Simulation summary

When Nb2N (P-31m) is measured, the formation enthalpy is -255.6 kJ/mol (298.15 K, combustion bomb calorimetry). Calculations on β-Nb2N with r²SCAN yield a heat of formation of -1.05 eV atom⁻¹. Calculations on RbMnPuBr6 (P-31c) with HSE yield a computed direct band gap of 3.48 eV. With HSE, we obtain for C6H8CdN10S2 (P21/c) a computed band-gap energy of 5.36 eV. With r²SCAN, we obtain for LaPtAlGe (Cmcm) an electronic density of states near the Fermi level (within about 0.2 eV) of 0.581 states/eV per atom. With r²SCAN, we obtain for IrPdPt3 (P-1) a ħω_p of 4.41 eV, an rms Fermi velocity ⟨v_F²⟩^(1/2) of 2.67 ×10⁵ m/s, a product of resistivity and mean free path of 7.82 ×10⁻¹⁶ Ω m², an ω_p,min of 4.04 eV, a largest intraband plasma frequency of 4.76 eV and a product of bulk resistivity and mean free path (ρ_0λ) along the optimal axis of 6.98 ×10⁻¹⁶ Ω m². As measured, NaCrSe2 (R-3m) at ambient pressure has a volume of 20.50 Å³/atom (300 K, diffraction). Calculations on NaCrSe2 (P-3m1) (at 3 GPa) with optPBE-vdW yield a V/N of 20.1 Å3/atom. Calculations on MgGaAlO4 (P4_122) with r²SCAN shifted to the HSE06 gap yield a direct-transition absorption onset at α = 1 × 10⁴ cm⁻¹ of 5.60 eV, a computed energy difference ΔE (absorption onset minus band gap) of 0.01 eV, a direct-transition absorption onset at α = 10 × 10⁴ cm⁻¹ of 6.24 eV, an absorption coefficient at 589 nm from direct transitions of 0.00 per μm and an ideal solar cell efficiency for a 0.5 μm thick absorber with direct absorption only of 0.0 %. Calculations on SrSc2O4 (Cmcm) with r²SCAN yield an effective mass of electrons along the crystallographic a axis of 0.51 m_e, a m_e* along b of 0.85 m_e and an electron mass parallel to the c-axis of 1.6 m_e.